Calculated properties

CdSmCsTe3 (Cmcm) by r2SCAN+rVV10 -> bulk elastic modulus 21 GPa
InZr2 (P6_3/mmc) by r²SCAN -> shear modulus of elasticity 50.4 GPa, Young modulus 130 GPa, Poisson coefficient 0.29, theoretical density 7.35 g/cc, bulk modulus 104 GPa, universal anisotropy index (5G_V/GR + KV/KR − 6) 0.32
MgB4 (Pnma), under biaxial strain of +2.4% in the (100) plane by SevenNet-0 (machine-learned potential) -> V/N 9.1 Å^3/atom; vs measured: unstrained MgB4 (Pnma): volume = 9.04 Å³/atom (diffraction)
Ag3Ni5 (Cmmm) by PET-OMat-S (machine-learned potential) -> enthalpy of formation 0.27 eV atom⁻¹
Cr2LaSr3O8 (Amm2) by HSE -> maximum absolute local magnetic moment on Cr (atomic-sphere integration) 2.33 μ_B
NbCa2K3O6 (C2/m) by r²SCAN -> effective hole mass along a direction 6° from the a axis 3.3 m_0, mh* (∥ b) 4.3 m_0, hole effective mass at 6° from the c* axis 10 m_0
AgTaO7Se2 (Cmcm), electron transport by HSE06 with spin–orbit coupling -> thermopower at 300 K for a doping level of 1e+18 cm⁻³ -638 μV K⁻¹, thermopower at 300 K for a doping level of 1e+19 cm⁻³ -440 μV K⁻¹, thermopower at 300 K for a doping level of 1e+20 cm⁻³ -245 μV K⁻¹, thermopower at 300 K for a doping level of 1e+21 cm⁻³ -68 μV K⁻¹
Ti3SrBa2O9 (Amm2), under biaxial strain of -3% in the (010) plane by GGA-PBEsol -> longest Ba–X distance (X = first-shell neighbor) 2.898 Å, strain perpendicular to the (010) plane 1.647 %
fluorite CaF2, nearest-neighbor La(Ca)–H(i) pair by HSE (remark: the host may rearrange around La_Ca–H_i(-1)) -> E(0/−1) - E_VBM 8.90 eV, E_CBM - E(0/−1) 0.55 eV
Pd2Nb (Immm), under biaxial strain of -1% in the (100) plane by GGA-PBEsol -> minimum optical phonon frequency ω_min at the Γ point (imaginary modes negative) 141.2 1/cm
C11H18F3NO3 (P2_1/m) by r2SCAN+rVV10 -> avg. Bader charge (C) 0.47 e, avg. Bader charge (H) 0.10 e, avg. Bader charge (O) -1.24 e, avg. Bader charge (N) -1.11 e, avg. Bader charge (F) -0.68 e
Ag3TeF8 (C222) by r²SCAN -> total spin moment (SOC included) 0.97 μB per formula unit